First-principles data

r²SCAN gives YMg$_{2}$Pd [Cmcm] an ε$_{2}$ at 0.5 eV excluding the intraband (Drude) term of 84, an ε$_{2}$ at 0.75 eV excluding the intraband (Drude) term of 59, an ε$_{2}$ at 1 eV excluding the intraband (Drude) term of 38, an ε$_{2}$ at 1.25 eV excluding the intraband (Drude) term of 28, an ε$_{2}$ at 1.5 eV excluding the intraband (Drude) term of 24 and an ε$_{2}$ at 2 eV excluding the intraband (Drude) term of 17.
r²SCAN predicts that Sc$_{2}$AgS [Cmcm] has an intraband plasma frequency of 3.48 eV, an rms Fermi velocity ⟨v_F²⟩^(1/2) of 4.25 ×10⁵ m/s, a bulk resistivity × electron mean free path of 18.1 ×10⁻¹⁶ Ω m², an ω$_{p}$,min of 1.90 eV, a largest principal value of ω$_{p}$ of 4.16 eV and a ρλ along the most favorable axis of 12.7 ×10⁻¹⁶ Ω m².
r²SCAN + SOC predicts that electrons in BaPtS2 [Cmcm] (remark: The undoped crystal's own electrons and holes change the coefficient by 10 μV/K or more up to 10¹⁸ per cm³ at 300 K, up to 10²⁰ at 600 K and up to 10²⁰ at 900 K, and the second set's often at heavier doping and lower temperature too. Those values hang on the gap, and on giving electrons and holes the same relaxation time. r2SCAN usually makes a gap too narrow. HSE06 gives these bands a gap of 0.92 eV) has a thermopower at 600 K for a doping level of 1e+18 cm⁻³ of -28 μV/K, a thermopower at 600 K for a doping level of 1e+19 cm⁻³ of -88 μV/K, a thermopower at 600 K for a doping level of 1e+20 cm⁻³ of -248 μV/K and a thermopower at 600 K for a doping level of 1e+21 cm⁻³ of -117 μV/K.
r²SCAN+D3(BJ) predicts that Zr8CN2 [C2/m] has a formation enthalpy of -0.9 eV/atom.
r²SCAN predicts that Mg$_{3}$Hg [P6$_{3}$/mmc] has a volume-normalised absorption cross-section of a small spherical particle in water over 400–700 nm of 7.6 μm²/μm³ and a volume-normalised absorption cross-section of a small spherical particle in water over 700–1350 nm of 2.1 μm²/μm³.
r²SCAN predicts that UTiO$_{5}$ [C2/c] has a mean atomic volume of 13 Å³/atom.
r²SCAN + SOC gives electrons in AgBiCr2O8 [I-4] (remark: The undoped crystal's own electrons and holes change the coefficient by 10 μV/K or more up to 10¹⁸ per cm³ at 900 K, and the second set's often at heavier doping and lower temperature too. Those values hang on the gap, and on giving electrons and holes the same relaxation time. r2SCAN usually makes a gap too narrow. HSE06 gives these bands a gap of 2.28 eV) a maximum S²σ/τ at 300 K of 18 ×10¹⁰ W/(m K² s), a maximum S²σ/τ at 600 K of 30 ×10¹⁰ W/(m K² s) and a maximum S²σ/τ at 900 K of 34 ×10¹⁰ W/(m K² s).
r²SCAN gives MgV$_{4}$AlC$_{2}$ [P$\bar{6}$m2] an average interband contribution to Im(ε) in the 800–2500 nm range of 35.
r²SCAN gives the (100) surface of LuCoC [P42/mmc] (ending in Co2C over Lu2C) a vacuum work function of 4.5 eV.
r²SCAN with HSE06 band edges gives the point defect V$_{S}$ in Zn$_{2}$SeS [R3m] (remark: further charges may be stable) a zero-phonon line for hole capture in charge state +1 of 1.70 eV, a relaxation energy E$_{rel}$ (hole capture, initial charge +1) of 1.18 eV, a mean phonon energy of the q → q + 1 hole-capture transition with q = +1 of 15 meV, a lower limit on the Huang–Rhys factor for hole capture by a center of charge +1 of 80.9 and a classical NMP hole-capture barrier (initial charge state +1) of 0.06 eV.
r²SCAN gives HfTi2AgN [P4/mmm, No. 123] a width of the magnon spectrum of 200 meV.
HSE06 gives delafossite silver aluminate [R$\bar{3}$m] a computed direct gap E$_{g}$,dir of 4.169 eV.
MACE-MPA-0 (machine-learned potential) predicts that Al$_{6}$Si$_{5}$ [R$\bar{3}$c] (at the lattice parameters of Al$_{6}$Ge$_{5}$) has a lowest q = 0 optical phonon frequency ν$_{opt}$ (minus sign if imaginary) of 66.93 cm⁻¹.
r²SCAN gives Rb$_{5}$InPb$_{8}$ (01$\bar{1}$2) [R$\bar{3}$m] (RbPb termination above Rb, from the bulk band edges) a conduction band minimum below the vacuum level of 1.9 eV.
r²SCAN+U predicts that Ba$_{2}$AcUO$_{6}$ [P2$_{1}$/c] has an n-type DOS effective mass of 1.8 mₑ, a 300 K effective density of conduction-band states N$_{C}$ of 6.1e+19 cm^-3, a ΔE to next CB (same spin) of 0.00 eV, an exchange splitting between the conduction band minima of the two spin channels of 0.21 eV, a hole DOS mass m$_{dh}$ of 28 mₑ and a 300 K effective density of valence-band states N$_{V}$ of 3.8e+21 cm^-3.
r²SCAN predicts that HfTi$_{2}$Ga$_{4}$ [Immm] (pressure: 4 GPa) has an a-axis lattice constant of 3.137 Å, a unit-cell parameter b of 4.067 Å, a length of lattice vector c of 17.45 Å, a D$_{calc}$ of 8.252 g/cm³, a mean nearest-neighbour (NN) spacing of 2.560 Å and a shortest Hf nearest-neighbour distance of 2.845 Å.
r²SCAN predicts that Mg$_{2}$ZrCu (001) [P4/nmm] has a vacuum work function of 3.9 eV.
r²SCAN+U predicts that SrInPuCl$_{6}$ [P$\bar{3}$1c] has a magnetic moment per atom of 0.6 μB per atom.
r²SCAN gives K$_{2}$MgPuS$_{4}$ [P2/m] a saturation magnetization of 0.24 T.
r²SCAN predicts that Au$_{3}$AlSn$_{2}$ [Pm] has a N(E$_{F}$) with SOC of 0.40 per eV per atom.
r²SCAN predicts that Si$_{5}$O(PO$_{4}$)$_{6}$ (silicon oxide phosphate) [R$\bar{3}$] has a wavenumber of the most intense infrared band of 1098 cm⁻¹, an integrated intensity of the strongest infrared absorption band of 4389 km/mol, a total IR intensity of 32310 km/mol and a max. polar LO freq. of 1320 cm⁻¹.
HSE06 gives Cs$_{2}$AsTe$_{3}$ [P2$_{1}$/c] a computed E$_{g}$ of 1.4 eV.
r²SCAN predicts that Sr$_{2}$PbO$_{4}$ (strontium orthoplumbate) [Pbam] has a mean atomic volume of 16 Å³/atom. As measured, Sr2PbO4 (Pbam) has a volume of 15.47 Å³/atom (diffraction).
r²SCAN+rVV10 gives TiGeNbTe4 [P-1] a formation enthalpy of -0.6 eV/atom.